Calculated properties

At the revTPSS level, alpha-iron sesquioxide shows a spin moment at the Fe site of 3.46 μ_B. Measurements on Fe2O3 (R-3c) find an ordered moment of 5 μB (α, corundum, for Fe). According to GGA-PBEsol, Tb3Fe5O12 in Ia-3d (remark: 4f moments left out) has a spin moment at the Fe site of 3.43 μ_B. According to PBE0, orthorhombic lanthanum orthoferrite has a spin moment at the Fe site of 3.98 μ_B. In the lab, it shows an ordered moment of 4.6 μB (orthorhombic perovskite, for Fe). At the PBE0 level, iron orthotitanate in Imma shows a spin moment at the Fe site of 3.44 μ_B. In the lab, Fe2TiO4 (phase not stated) shows an ordered moment of 4.2 μB (for Fe, 4.2 K). According to optB86b-vdW, orthorhombic LuFeO3 has a spin moment at the Fe site of 3.50 μ_B. When LuFeO3 (P63cm) is measured, the ordered moment is 2.84 μB (for Fe, at 6 K, by neutron diffraction, on a bulk sol-gel sample). According to OFR2, cubanite (CuFe2S3) in Pnma has a spin moment at the Fe site of 2.87 μ_B. In the lab, it shows an ordered moment of 3.2 μB (orthorhombic cubanite, single crystal, for Fe, neutron diffraction).